Simulation summary

Task: estimate the DFT (PBEsol) result for wolframite-type ScTaO4 (+2% uniaxial strain along [100]).
Answer: volume 12 Å³ per atom

Task: estimate the a dielectric-dependent hybrid with spin–orbit coupling result for Sr0.5Ca0.5SnO3/Ba0.5Sr0.5GeO3 on SrTiO3(001) (remark: this method failed a lab check: barrier for electrons).
Answer: electron barrier from the first layer into the second -2.707 eV

Q: What does DFT (PBEsol) give for the (01-15) facet of ScNb2MoC3H in R3m, rhombohedral?
A: The surface energy is 2.0 J/m².

Q: What does GW (G0W0@r2SCAN) give for γ-MnSe?
A: The computed least direct gap is 3.40 eV, the computed band gap with spin-orbit coupling is 3.35 eV, the quasiparticle weight at valence top is 0.73 and the quasiparticle weight at conduction bottom is 0.77.
Measurements on MnSe (P63mc) find a band gap of 3.5 eV (nanostructure, optical gap).